We ran r²SCAN+U on Ba3MnNb2O9 (P-3m1, trigonal) (evaluated at temperature T = 300 K) and found that its lattice thermal conductivity (a) is 3.9 W/(m K), its lattice thermal conductivity (b) is 3.9 W/(m K) and its lattice thermal conductivity (c) is 3.2 W/(m K).
When ZrAsS (Immm, orthorhombic) is calculated with r2SCAN, the band centre from the Fermi level (filled shells, S 3p) is -3.46 eV.
When CdZn3Se4 (Pmm2) is calculated with PBEsol, the lowest optical phonon at the zone centre (negative if imaginary) is 45.08 cm⁻¹, the mean lattice thermal conductivity at 300 K is 7.710 W/(m K) and the mean lattice thermal conductivity at 300 K with a single isotope of each element is 7.906 W/(m K).
We ran r²SCAN+U on LiIn2NpCl6 (C2/m) and found that its site moments (Np) is 3.69 μB.
We ran G0W0 with spin-orbit coupling on Ca2CdAs2 (Cm, monoclinic) and found that its calculated band gap is 1.60 eV. In experiments on it, the band gap is 1.0 eV (UV/vis absorption).
We ran r²SCAN with spin–orbit coupling on valence-band holes in Ba4BiSbO (I4mm, tetragonal) (remark: The undoped crystal's own electrons and holes change the coefficient by 10 μV/K or more up to 10¹⁹ per cm³ at 900 K, and the second set's often at heavier doping and lower temperature too. Those values hang on the gap, and on giving electrons and holes the same relaxation time. r2SCAN usually makes a gap too narrow. HSE06 gives these bands a gap of 0.70 eV) and found that its Seebeck coefficient at 300 K (doping 1e+18 per cm³) is 354 μV/K, its Seebeck coefficient at 300 K (doping 1e+19 per cm³) is 173 μV/K, its Seebeck coefficient at 300 K (doping 1e+20 per cm³) is 55 μV/K and its Seebeck coefficient at 300 K (doping 1e+21 per cm³) is 27 μV/K.
We ran r2SCAN on BeZnSnSiP4 (I-4, tetragonal) and found that its hole mass (harmonic mean over directions) is 0.257 m_e.
We ran r2SCAN on La2Mo2O9 (P1, triclinic) and found that its electrons per atom (filled shells, La 5d) is 1.0, its band centre from the valence band top (filled shells, La 5d) is -2.75 eV, its electrons per atom (filled shells, La 4f) is 0.2, its band centre from the valence band top (filled shells, La 4f) is -1.67 eV, its electrons per atom (filled shells, Mo 4d) is 3.4 and its band centre from the valence band top (filled shells, Mo 4d) is -4.06 eV.